Experiment gives unstrained Se (P3221) a smallest direct gap of 1.95 eV (at an unstated temperature). When trigonal Se (P3_121, #152) (+1.5% biaxial strain in the (0001) plane) is calculated with HLE16, the computed smallest valence-to-conduction band gap at the same k-point is 1.496 eV.
When triclinic PrMoO4Br (P-1, #2) is calculated with r²SCAN, the bulk modulus is 52 GPa.
When triclinic AgCu3In4Te8 (P1, #1) is calculated with r²SCAN+rVV10, the elastic shear modulus is 19.3 GPa, the Young modulus is 51.2 GPa, the ν is 0.33, the D_calc is 6.02 g/cm3, the bulk modulus B is 50.1 GPa and the elastic anisotropy (universal index) is 0.84.
We ran r²SCAN shifted to the HSE06 gap on TlSrF5 (C2/c) and found that its direct absorption onset at α = 1 μm⁻¹ is 5.71 eV, its computed absorption edge offset above E_g is 0.56 eV, its direct absorption onset at α = 10 μm⁻¹ is 6.35 eV, its absorption coefficient at 589 nm from direct transitions is 0.00 per μm and its limiting efficiency of a 0.5-micrometre-thick solar cell based on the direct absorption spectrum is 0.0 %.
We ran optB88-vdW on tetragonal CaPtN (P4_2/mmc, #131) and found that its softest optical mode frequency at q = 0 (negative if unstable) is 59.90 cm^-1.
We ran PBEsol on AgAlSiSe4 (I-4) and found that its softest optical mode frequency at q = 0 (negative if unstable) is 48.30 cm^-1, its ε_∞ (isotropic average) is 6.993, its orientationally averaged refractive index in the long-wavelength limit is 2.644 and its birefringence (n_e − n_o) is 0.006.
We ran r²SCAN on monoclinic LaMg9Ga3 (C2/m, #12) and found that its electron population outside the atomic regions per formula unit is 0.87.
We ran PBEsol on tetragonal MnRu3Al2 (P4/mmm, #123) (remark: not the ground state) and found that its DOS near E_F (about ±0.2 eV) is 0.644 states/eV per atom, its spin polarization around the Fermi energy is 29.47 %, its G_H is 123.3 GPa, its Young's modulus (Voigt–Reuss–Hill average) is 313.8 GPa, its elastic constant C11 is 351.4 GPa and its elastic constant C12 is 169.1 GPa.
We ran r²SCAN on hexagonal YbGaGe (P6_3/mmc, #194) and found that its colour parameter L* is 76, its CIELAB red-green coordinate a* is 2, its CIELAB b* (+ yellow, − blue) is -1 and its chroma in the CIE L*a*b* colour space is 2.
We ran r²SCAN on Cr3Al (Pm-3n) and found that its zz component of the Cr electric-field-gradient tensor in its principal axis system is 0.62 ×10²¹ V/m², its Cr-site field-gradient asymmetry parameter is 0.75, its absolute value of eQV_zz/h at the chromium nucleus is 2.27 MHz, its frequency of the uppermost Cr NQR line is 1.23 MHz, its zz component of the Al electric-field-gradient tensor in its principal axis system is 0.77 ×10²¹ V/m² and its Al-site field-gradient asymmetry parameter is 0.00.
We ran HSE06 on cubic GdInF6 (Fm-3m, #225) and found that its computed smallest direct gap is 8.22 eV.
When trigonal Mn2PdO6 (P-31m, #162) (at 600 K) is calculated with r²SCAN+U+rVV10, the median free path of the heat carriers is 45 nm, the median group velocity v_g of the heat carriers is 4.6 km s⁻¹ and the median relaxation time τ of the heat carriers is 9.6 ps.